| Compound | Symmetry | Theory | Result | experimental value |
|---|---|---|---|---|
| PuHfF6 | Fm-3m | r²SCAN | μ0M 0.39 T; degree of spin polarisation at the Fermi energy 91 % | - |
| Eu2MnSi2O7 | P-421m | r2SCAN+U | μ0M 0.62 T | saturation moment per atom = 0.75 μB (powder, M(H) up to 9 T at 1.8 K) |